Calculated properties

When K3NaTl2I6 (space group C2/m) is calculated with r²SCAN+rVV10, the convex hull distance ΔE_hull is 18 meV/atom, the crystal binding energy relative to isolated atoms is 2.76 eV per atom, the crystal density is 4.41 g cm⁻³ and the heat of formation with spin-orbit effects included is -1.277 eV per atom. When HfNi₄Si₂ (space group P4₂/mnm, no. 136) is calculated with r2SCAN, the plasma energy ħω_p is 3.01 eV, the Fermi-surface rms average of vF is 2.67 ×10⁵ m/s, the ρλ is 15.8 ×10⁻¹⁶ Ω m², the plasma frequency along the direction where it is lowest is 2.91 eV, the maximum Drude plasma frequency is 3.20 eV and the electrical resistivity times electron mean free path (ρ·λ) for transport along the best axis is 14.6 ×10⁻¹⁶ Ω m². When LiInCl₂ (space group I4/mcm, no. 140) is calculated with HSE06+D3, the formation enthalpy is -1.5 eV per atom. We ran r2SCAN on PaC (space group Fm3̄m, no. 225) and found that its DOS at EF is 0.77 per eV per atom. When La₈Mg (space group I4/mmm, no. 139) is calculated with r2SCAN, the small-sphere absorption in water over the 400–700 nm range is 15 μm²/μm³ and the small-sphere absorption in water over the 700–1350 nm range is 3.1 μm²/μm³. We ran r2SCAN on HfRuRhGa (space group F-43m) and found that its bulk modulus is 216 GPa. When HfZrSbP (space group P6₃mc, no. 186) is calculated with r2SCAN, the L* is 72, the redness (a*) is -1, the CIELAB yellow-blue coordinate b* is 1 and the CIELAB chroma is 1. We ran r2SCAN on Rh₂AlSi (space group Cmcm, no. 63) and found that its C44 is 88.6 GPa, its C55 is 51.5 GPa and its C66 is 42.5 GPa. We ran rVV10 on Hf₃ZrCl₈ (space group R3m, no. 160) and found that its volume is 21 Å3/atom. When zinc-blende InP (space group F-43m) (+1.8% shear strain between [001] and [110]) is calculated with HSE06, the lowest zone-centre optic mode frequency (negative when imaginary) is 298.4 cm-1. When electrons in Cd3BeTe4 (space group P-43m) is calculated with HSE06 with spin–orbit coupling, the maximum PF/τ at 300 K is 1.4 ×10¹⁰ W/(m K² s), the maximum PF/τ at 600 K is 4.3 ×10¹⁰ W/(m K² s) and the maximum PF/τ at 900 K is 13 ×10¹⁰ W/(m K² s). We ran r²SCAN+rVV10 on Y4NiTe2Se (space group P2/m) and found that its Y–Ni nearest-neighbor distance is 2.72 Å, its Y–Se nearest-neighbor distance is 2.88 Å and its Y–Te nearest-neighbor distance is 3.05 Å. When hole transport in CuGa₂AsTe₂ (space group I4̄m2, no. 119) is calculated with HSE06 with spin–orbit coupling, the Seebeck coefficient (1e+18 cm⁻³ doping, 300 K) is 356 μV K⁻¹, the Seebeck coefficient (1e+19 cm⁻³ doping, 300 K) is 194 μV K⁻¹, the Seebeck coefficient (1e+20 cm⁻³ doping, 300 K) is 92 μV K⁻¹ and the Seebeck coefficient (1e+21 cm⁻³ doping, 300 K) is 32 μV K⁻¹. When AcBiO₃ (space group P2₁/c, no. 14) is calculated with r²SCANh (remark: without LO-TO splitting), the maximum zone-center phonon frequency (no LO-TO splitting) is 610 cm-1. When the complex formed by a Be-for-B substitution and a B-site vacancy in h-BN is calculated with HSE06 (remark: Be_B–v_B can rearrange into a lower defect; v_B can rearrange into a lower defect), the binding energy of the complex (positive means attraction) for Be_B⁻¹ + V_B⁰ ⇌ (Be_B-V_B)⁻¹ is 1.19 eV and the binding energy of the complex (positive means attraction) for Be_B⁻¹ + V_B⁻¹ ⇌ (Be_B-V_B)⁻² is -0.33 eV. We ran HSE06 on Cs₂TlNi₂F₇ (space group I4/mmm, no. 139) and found that its calculated minimum direct energy gap is 5.02 eV and its calculated band gap in the presence of spin-orbit coupling is 5.00 eV. We ran SevenNet-l3i5 (machine-learned potential) on Ag₂CuTaTe₄ (space group P4̄2m, no. 111) and found that its bulk modulus is 15 GPa. We ran r2SCAN on Li3WO3F3 (space group R3) and found that its ε(0) is 10. We ran PET-OMat-S (machine-learned potential) on the Pd₆Au₅In (001) surface (space group Immm, no. 71) (18.7 Å film) and found that its surface energy per unit area is 1.1 J m-2. We ran r²SCAN+rVV10 on AgBSe₂ (space group P1̄, no. 2) and found that its electric field gradient (EFG) Vzz at boron nuclei is 2.19 ×10²¹ V/m², its asymmetry parameter of the electric field gradient at B is 0.10, its size of the B NMR quadrupolar coupling CQ is 2.15 MHz and its highest NQR transition frequency for B is 1.08 MHz. We ran r2SCAN on LiIO₄ (space group P2₁/c, no. 14) and found that its C44 is 15.3 GPa, its C55 is 17.5 GPa, its C66 is 16.9 GPa, its C15 is -3.1 GPa, its C25 is 1.7 GPa and its C35 is -10.7 GPa. When C6H6N2O3 (space group P-1) is calculated with r²SCAN+rVV10, the C24 is -2.6 GPa, the C25 is -0.6 GPa, the C26 is 0.5 GPa, the C34 is 10.1 GPa, the C35 is 1.9 GPa and the C36 is -1.1 GPa. We ran HSE06 on Rb₂Ni₃PdF₁₂ (space group R3̄m, no. 166) and found that its calculated band gap Eg is 1.9 eV. When MgAgCd₂ (space group Pmmn, no. 59) is calculated with r2SCAN, the avg. Bader charge (Mg) is 1.54 e, the avg. Bader charge (Ag) is -0.78 e and the avg. Bader charge (Cd) is -0.38 e. When Ta₃Nb₃S₄ (space group Amm2, no. 38) is calculated with rVV10, the polycrystalline shear modulus in the Voigt-Reuss-Hill approximation is 50.39 GPa, the isotropic Young's modulus in the Voigt–Reuss–Hill (VRH) scheme is 124.6 GPa, the highest phonon frequency at q = 0 for the cell used in the calculation is 320.1 cm-1, the excess enthalpy over a mechanical mixture of I4/mmm Nb₃S₂ and I4/mmm Ta₃S₂ is 8.637 meV/atom and the Poisson's ratio from the Hill-averaged bulk and shear moduli is 0.236. We ran r²SCAN with HSE06 band edges on interstitial Bi in Bi2Mo3O12 (space group P21/c) (in the growth that favours it most) (remark: further charges may be stable) and found that its defect formation energy at mid-gap is -0.81 eV. When F (space group Fmmm) (at 6 GPa) is calculated with TASK (remark: doubtful), the directional harmonic mean hole mass ⟨1/mh*⟩⁻¹ is 2.800 m0. We ran r²SCAN+rVV10 on Ag(110) (Fm3̄m) on top of NbTe₄(110) (P4/mcc) and found that its separation work is 1.02 J m-2, its smallest cross-interface atomic separation is 2.60 Å and its ΔΦ (Ag relative to NbTe₄) is 0.238 eV. When Li2B4O7 (space group I41cd) is calculated with rev-vdW-DF2, the orientation-averaged shear modulus G is 43.9 GPa, the tensile modulus (isotropic) is 96.1 GPa, the ν_iso is 0.0949, the elastic stiffness c11 is 128 GPa, the elastic stiffness c12 is -4.2 GPa and the elastic stiffness c13 is 23.3 GPa. Measurements on it find a C11 of 130.9 GPa (tetragonal), a C12 of 1.1 GPa and a C13 of 30 GPa (single crystal). When ZrCo₂Si₂ (space group I4/mmm, no. 139) is calculated with PBEsol+SOC, the N(E) within ~0.4 eV of EF is 0.576 states/eV per atom. We ran PBEsol on a Sb-for-Rh substitution in MgRhF₆ (space group R3̄, no. 148) (1 in 4) and found that its substitution energy E_sub is -4.4 eV. We ran r²SCAN with spin–orbit coupling on SrZrSe3 (space group Pnma) (remark: The undoped crystal's own electrons and holes change the coefficient by 10 μV/K or more up to 10¹⁸ per cm³ at 600 K and up to 10¹⁹ at 900 K, and the second set's often at heavier doping and lower temperature too. Those values hang on the gap, and on giving electrons and holes the same relaxation time. r2SCAN usually makes a gap too narrow. HSE06 gives these bands a gap of 0.69 eV) and found that its Sa (undoped, 300 K) is 376 μV K⁻¹, its Sa (undoped, 600 K) is 216 μV K⁻¹, its Sa (undoped, 900 K) is 166 μV K⁻¹, its undoped thermopower at 300 K with ∇T along b is -136 μV K⁻¹, its undoped thermopower at 600 K with ∇T along b is -109 μV K⁻¹ and its undoped thermopower at 900 K with ∇T along b is -101 μV K⁻¹.